1. CdZrO<sub>3</sub> (cadmium zirconate) in R-3, #148: r2SCAN+rVV10 average volume per atom 13 Å³/atom
2. LuUSe<sub>4</sub> in Imm2, #44: DFT-r2SCAN average volume per atom 24 Å³/atom
3. TaP (tantalum phosphide) in Fdd2, #43: DFT-PBEsol average volume per atom 15 Å³/atom
4. SbAs<sub>3</sub>TeS<sub>5</sub> in P2<sub>1</sub>, #4: r2SCAN+D4 average volume per atom 26 Å³/atom
5. CsKMg2F6 in P4/mmm: DFT-r2SCAN average volume per atom 14 Å³/atom
6. LiCuThSe<sub>3</sub> in Cmcm, #63: DFT-HSE06 average volume per atom 27 Å³/atom
7. ScMgSi in Pnma: DFT-r2SCAN average volume per atom 19 Å³/atom
8. Mn<sub>2</sub>Ni<sub>4</sub>AlSi in R-3m, #166: DFT-r2SCAN average volume per atom 12 Å³/atom
9. spinel CdAl2S4 in Fd-3m: DFT-PBEsol average volume per atom 19 Å³/atom; vs measured: CdAl2S4 (I-4): volume 22.82 Å³/atom (diffraction)
10. α-copper indium diselenide: DFT-r2SCAN average volume per atom 25 Å³/atom; vs measured: volume 24.24 Å³/atom (diffraction)
11. D024 ZrPd<sub>3</sub>: DFT-r2SCAN average volume per atom 16 Å³/atom; vs measured: volume 15.74 Å³/atom (diffraction)
12. monoclinic aluminum niobate: r2SCAN+rVV10 average volume per atom 12 Å³/atom